| formula | symmetry | case | theory | remark | result | experiment |
|---|---|---|---|---|---|---|
| Rb2TeS3 | P21/c, #14 | - | r2SCAN+rVV10 | - | mean Bader basin volume (Rb) 29.3 Å³; mean Bader basin volume (Te) 29.9 Å³; mean Bader basin volume (S) 38.6 Å³ | - |
| Ti3Sn | Pm-3m | +2.4% biaxial strain in the (110) plane | PET-OMat-S (machine-learned potential) | - | volume 18.5 Å³ per atom | - |
| SrMgSn | Pnma, #62 | - | r2SCAN meta-GGA | - | mean phonon frequency (Sr) 100 cm-1; mean phonon frequency (Mg) 195 cm-1; mean phonon frequency (Sn) 98 cm-1 | - |
| SrNiCuIn | R3m, #160 | - | r2SCAN meta-GGA | metallic, and in good metals electrons carry most of the heat | bulk over shear modulus 2.33; longitudinal sound speed 3.88 km/s; transverse sound speed 2.03 km/s; mean sound speed 2.27 km/s; Debye temperature 240 K; minimum lattice thermal conductivity 0.56 W/(m K) | - |
| Ca3In2O6 | Pmc21, #26 | - | r2SCAN meta-GGA | - | energy of formation -2.58 eV per atom | - |
| Ni2FeTi3(PO4)6 | R3, #146 | - | Boltzmann equation in r2SCAN+U | - | share of the lattice thermal conductivity that is tunnelling between modes at 300 K by the Boltzmann equation in r2SCAN+U 28.20 %; mean width of the phonons, as a share of their frequency, at 300 K by the Boltzmann equation in r2SCAN+U 2.83 % | - |
| AgZnAl | P3m1, #156 | - | r2SCAN meta-GGA | - | bulk modulus 99 GPa | - |
| cubic Mg2Ge (111)/cubic Si (100), fit 2 | - | - | r2SCAN+rVV10 | - | work of separation 1.19 J/m²; shortest distance across 2.56 Å; interface dipole -1.78 eV | - |
| YMn6In6 | Imm2, #44 | - | r2SCAN meta-GGA | - | states at the Fermi level 0.59 per eV per atom | - |
| RbKCO3 | C2/c, #15 | - | r2SCAN meta-GGA | - | volume 16.4 Å³ per atom | - |
| Sr2Pb2ErCu3O8 | P4/mmm, #123 | - | r2SCAN meta-GGA | - | Neel temperature without 4f moments 236 K; mean field temperature without 4f moments 398 K; Curie Weiss temperature without 4f moments -331 K; magnon bandwidth 468 meV; fastest magnon speed 150 km/s | - |
| IrTe2 | C2/m, #12 | - | r2SCAN meta-GGA | - | volume 24.3 Å³ per atom | IrTe2 (C2): volume = 23.77 Å³/atom (100 K, diffraction) |
| Y4MgMn3O12 | P-1 | - | r2SCAN+U | - | volume 11.1 Å³ per atom | - |
| Al4P3As | P-4m2, #115 | [100] axis strained uniaxially by +0.8% | DFT (PBEsol) | without LO-TO splitting | top optical phonon 454 cm⁻¹ | - |
| Ca(OH)Cl | P63mc | interstitial O | r2SCAN with HSE06 band edges | further charges may be stable | transition level above valence band (+1/0) 0.97 eV; transition level below conduction band (+1/0) 5.93 eV; transition level above valence band (0/-1) 3.23 eV; transition level below conduction band (0/-1) 3.66 eV; transition level above valence band (-1/-2) 3.59 eV; transition level below conduction band (-1/-2) 3.30 eV | - |
| Nb15MoO40F | C2 | (10-1) surface, ending in O over Nb (out of NbO), O, O (out of NbO), Nb (out of NbO), O, O (out of NbO), O, Nb (out of NbO), O, O (out of NbO), O and Nb | r2SCAN meta-GGA | - | outer atoms move out from slab middle (O) 0.23 Å | - |
| Cu4AlGaO7 | P63/mmc, #194 | - | revTPSS | - | density of states within about 0.4 eV of the Fermi level 0.633 states/eV per atom; spin polarisation near the Fermi level -43.54 %; largest spin moment on one atom 0.559 μB | - |
| BiAsO4 | I41/a, #88 | temp. 600 K | r2SCAN meta-GGA | - | lattice thermal conductivity 1.5 W/(m K); isotopically pure lattice thermal conductivity 1.5 W/(m K); lattice thermal conductivity in 100 nm grains 1.4 W/(m K); lattice thermal diffusivity 0.50 mm²/s; isochoric heat capacity 3.01 MJ/(m³ K); heat capacity weighted anharmonic linewidth percent of frequency 5.6 | - |
| InVMo2O8 | P-3m1, #164 | - | r2SCAN+U | - | mean spins with what they induce (V) 2 μB | - |
| PdGeS2Se | C2/m | +0.75% biaxial strain in the (010) plane | PBEsol+DMFT | - | largest lasting moment of a d shell in the paramagnet 0.000 μB; largest instantaneous moment of a d shell 0.813 μB | - |
| CdZn4Te4Se | Imm2, #44 | temp. 300 K | r2SCAN+rVV10 | - | lattice thermal conductivity (a) 8.8 W/(m K); lattice thermal conductivity (b) 6.4 W/(m K); lattice thermal conductivity (c) 7.5 W/(m K) | - |
| half-Heusler NbRhSn | - | - | SevenNet-l3i5+D3(BJ) (machine-learned potential) | - | energy of formation -0.48 eV per atom | - |
| CsNa2Bi | Pmmn, #59 | - | r2SCAN+rVV10 | - | electrons per atom (filled shells, Cs 5p) 6.0; band centre from the valence band top (filled shells, Cs 5p) -9.66 eV; electrons per atom (filled shells, Bi 6s) 1.8; band centre from the valence band top (filled shells, Bi 6s) -9.30 eV; electrons per atom (filled shells, Bi 6p) 4.7; band centre from the valence band top (filled shells, Bi 6p) -0.68 eV | - |
| non-crystalline Al0.54B0.26Si0.2Ox | - | - | r2SCAN+rVV10 | a learned potential made the glass | Cahill-Pohl minimum thermal conductivity at 300 K 1.2 W/(m K); Cahill-Pohl minimum thermal conductivity at high temperature 1.4 W/(m K); longitudinal speed of sound 6.29 km/s; transverse speed of sound 3.64 km/s | - |